Simulation summary

Task: estimate the r2SCAN with HSE06 band edges result for Si on Mg's site in olivine-type Mg2SiS4 (Pnma) (site 4a at 0 0 0).
Answer: transition level ε(2+/+) measured from the VBM 1.64 eV, transition level ε(2+/+) measured down from the CBM 2.39 eV, transition level ε(+/0) measured from the VBM 1.95 eV and transition level ε(+/0) measured down from the CBM 2.08 eV

Task: estimate the DFT-r2SCAN result for tetragonal ScW (P4/nmm).
Answer: electric field gradient V<sub>zz</sub> at Sc 0.49 ×10²¹ V/m², asymmetry parameter of the electric field gradient at Sc 0.00, abs(C<sub>Q</sub>) for Sc 2.62 MHz, highest zero-field quadrupole resonance frequency of the Sc nuclei 0.562 MHz, electric field gradient V<sub>zz</sub> at W 19.6 ×10²¹ V/m² and asymmetry parameter of the electric field gradient at W 0.00

Q: What does r2SCAN+rVV10 shifted to the HSE06 gap give for NaPbIn2Br6 (R3)?
A: The calculated E<sub>onset</sub> − E<sub>g</sub> is 0.24 eV, the absorption threshold for vertical transitions at α = 10 μm⁻¹ is 0.79 eV, the absorption coefficient at 589 nm from direct transitions is 2.9 per μm and the η<sub>max</sub> of an ideal 0.5 μm thick solar cell (direct transitions only) is 7.4 %.

Task: estimate the DFT-r2SCAN result for NaGdCr2O8 (I-4m2).
Answer: average Na Bader charge 0.90 e, average Gd Bader charge 2.27 e, average Cr Bader charge 2.20 e and average O Bader charge -0.95 e

Q: What does r2SCAN+rVV10 give for CsAuCl4 (C2/c)?
A: The rms displacement of Cl along the a axis at 298 K is 0.211 Å, the r.m.s. amplitude of vibration of chlorine parallel to the b axis at 298 K is 0.194 Å and the root-mean-square displacement of chlorine along the c axis at 298 K is 0.220 Å.

Q: What does SevenNet-l3i5 (machine-learned potential) give for orthorhombic Sc<sub>2</sub>NiZn (Amm2)?
A: The heat of formation is -0.39 eV per atom.

Task: estimate the AM05 result for hexagonal iron germanide (P6/mmm) (uniaxial strain ε = +0.8% along [11-20]).
Answer: density of states within about 0.2 eV of the Fermi energy 0.854 states/eV per atom, spin polarization around the Fermi energy -59.04 % and max. atomic spin moment m<sub>s</sub> 1.386 Bohr magnetons
When unstrained FeGe (hexagonal, P6/mmm) is measured, the ordered moment is 1.7 μB (for Fe, neutron diffraction).

Q: What does AM05 give for cubic potassium niobate (KNbO<sub>3</sub>) (Pm-3m)?
A: The volume per atom is 13.0 Å³/atom.
Experimentally, KNbO3 (P4mm) has a volume of 12.98 Å³/atom (diffraction).

Task: estimate the r2SCAN+U and HSE06 result for triclinic FeZrF<sub>6</sub> (P-1).
Answer: wavenumber of the most intense infrared band 500 1/cm, intensity of the strongest infrared line 760 km/mol, total infrared absorption intensity 2959 km/mol and highest polar LO phonon frequency 644 1/cm

Task: estimate the r2SCAN+rVV10 result for alpha-titanium nitride bromide (600 K).
Answer: κ<sub>L</sub> 4.7 W/m-K, isotopically pure lattice thermal conductivity 4.7 W/m-K, lattice thermal conductivity at a grain size of 100 nm 3.7 W/m-K, thermal diffusivity of the lattice 2.2 mm²/s, ρc_v 2.13 MJ/(m³ K) and heat-capacity-weighted anharmonic phonon linewidth as a percentage of frequency 4.7

Q: What does r2SCAN+U and HSE06 give for RuCrSr₄O₈ (Cmmm)?
A: The low-frequency dielectric constant is 16.4.

Task: estimate the DFT-r2SCAN result for orthorhombic HfCoAs (Pnma).
Answer: As 4p PDOS per atom integrated over occupied states 3.7 and occupied As 4p band centre relative to E<sub>F</sub> -5.20 eV

Task: estimate the DFT-r2SCAN result for monoclinic ordered Ta<sub>2.5</sub>Nb<sub>0.5</sub>Ru<sub>2</sub> (C2/m).
Answer: unscreened Drude plasma energy 3.61 eV, smallest principal Drude plasma energy ħω_p 2.92 eV, energy of the lowest-lying plasmon 15.96 eV, solar absorptance α<sub>s</sub> (opaque) 38 %, T<sub>vis</sub> of a 10 nm film 13 % and width of the hyperbolic frequency range 0.00 eV

Task: estimate the SevenNet-l3i5 (machine-learned potential) result for tetragonal SrTi<sub>2</sub>Ir<sub>3</sub> (P4/mmm) (remark: without LO-TO splitting).
Answer: maximum zone-center phonon frequency (no LO-TO splitting) 268 1/cm

Task: estimate the DFT-r2SCAN result for YAu7Al5 (Imm2).
Answer: electric field gradient V<sub>zz</sub> at Y 4.58 ×10²¹ V/m² and asymmetry parameter of the electric field gradient at Y 0.37

Q: What does r2SCAN with HSE06 band edges give for an Al<sub>Zn</sub> center in orthorhombic Zn<sub>2</sub>AlO<sub>2</sub>N (Cmc2<sub>1</sub>) (chemical potential limit: equilibrium with host decomposition phases)?
A: The defect formation energy ΔH<sub>D</sub>,q (q = +1, E<sub>F</sub> = E<sub>V</sub>) is -2.03 eV and the defect formation energy ΔH<sub>D</sub>,q (q = 0, E<sub>F</sub> = E<sub>V</sub>) is 1.23 eV.